DFT results

sodium iron fluoride (Na$_2$Fe$_2$F$_{13}$) (P$\bar{1}$, No. 2) by r2SCAN meta-GGA => volume 13.1 Å³ per atom
barium magnesium titanium oxide (BaMgTiO$_4$) (I$\bar{4}$, No. 82) by r2SCAN meta-GGA => volume 16.9 Å³ per atom
barium copper hydride (Ba$_3$Cu$_2$H$_8$) (R$\bar{3}$m, No. 166) by r2SCAN meta-GGA => volume 14.5 Å³ per atom
Cu$_2$Cr$_3$SbSe$_8$ (R$\bar{3}$m, No. 166) by r2SCAN meta-GGA => volume 21.1 Å³ per atom
magnesium lead sulfide (MgPb$_3$S$_4$) (Pm$\bar{3}$m, No. 221) by r2SCAN meta-GGA => volume 24.9 Å³ per atom
lithium gold selenide (LiAuSe) (Cmme, No. 67), spin-paired calculation by r²SCAN+rVV10 => volume 21.2 Å³ per atom
Al, biaxial ε$_∥$ = -0.5%, (110) plane by PET-OMAD-S (machine-learned potential) => volume 16.1 Å³ per atom [observed: unstrained Al (Fm-3m): volume = 16.60 Å³/atom (diffraction)]
barium gold iodide (BaAuI$_3$) (Cm, No. 8) by r2SCAN meta-GGA => volume 45.8 Å³ per atom
SbO2F (P4/mmm) by CHGNet 0.3.0 (machine-learned potential) => volume 15.4 Å³ per atom
Li$_2$Zn$_2$AsP (P$\bar{4}$m2, No. 115) by PET-OMAD-S (machine-learned potential) => volume 16.0 Å³ per atom
strontium magnesium zinc telluride (SrMgZnTe) (F$\bar{4}$3m, No. 216) by r²SCAN+rVV10 => volume 27.9 Å³ per atom
Sm$_7$Ag$_{33}$In$_8$ intermetallic (R3m, No. 160) by r2SCAN meta-GGA => volume 20.3 Å³ per atom
graphite (C) (P6$_3$/mmc, No. 194) by DFT-LDA => volume 8.6 Å³ per atom [observed: volume = 8.82 Å³/atom (diffraction)]
Cd2ZnSeTe2 (I-4m2) by GGA-PBEsol => volume 30.1 Å³ per atom
SnGeSi (Imma, No. 74) by RPBE => volume 27.7 Å³ per atom
Na3Nb5O10 (Amm2) by r2SCAN meta-GGA => volume 12.3 Å³ per atom
Li2ScH4 (R-3m) by r2SCAN meta-GGA => volume 9.3 Å³ per atom
cubic BN by GGA-PBEsol => volume 5.9 Å³ per atom [observed: volume = 5.91 Å³/atom (diffraction)]
tantalum aluminum carbide (Ta$_5$Al$_3$C) (P6$_3$/mcm, No. 193) by r2SCAN meta-GGA => volume 15.4 Å³ per atom
DyPt2Be3 intermetallic (P6/mmm) by r2SCAN meta-GGA => volume 14.2 Å³ per atom
LaMgZn (P-62m) by r2SCAN meta-GGA => volume 25.2 Å³ per atom
Fe$_2$O(AsO$_4$) (I4$_1$md, No. 109) by r2SCAN meta-GGA => volume 12.1 Å³ per atom
ytterbium nickel silicide (YbNi$_4$Si) (Cmmm, No. 65) by GGA-PBE => volume 13.6 Å³ per atom
L10 NiCu by SevenNet-0 (machine-learned potential) => volume 11.3 Å³ per atom
α-Sn (Fd-3m), +1.6% biaxial strain in the (110) plane by r2SCAN meta-GGA => volume 36.2 Å³ per atom [observed: unstrained Sn (Fd-3m): volume = 34.19 Å³/atom (diffraction)]
potassium sodium sulfide (KNaS) (P$\bar{4}$3m, No. 215) by r2SCAN meta-GGA => volume 28.2 Å³ per atom
PdIn intermetallic (Pm$\bar{3}$m, No. 221) by GGA-PBE => volume 18.1 Å³ per atom
rock salt PbTe (Fm$\bar{3}$m, No. 225), +1.2% [001] uniaxial strain by GGA-PBE => volume 36.0 Å³ per atom [observed: unstrained PbTe (Fm-3m): volume = 29.18 Å³/atom (diffraction)]
palladium aluminum germanide (Pd$_2$Al$_3$Ge$_4$) (I4/mmm, No. 139) by GGA-PBEsol => volume 16.3 Å³ per atom
Li3AlICl5 (R3) by r²SCAN+rVV10 => volume 24.8 Å³ per atom
lithium aluminum telluride (LiAlTe$_2$) (P3m1, No. 156) by r²SCAN+D3 => volume 29.0 Å³ per atom
cesium palladium selenide (Cs$_2$PdSe$_2$) (Immm, No. 71) by GGA-PBEsol => volume 31.1 Å³ per atom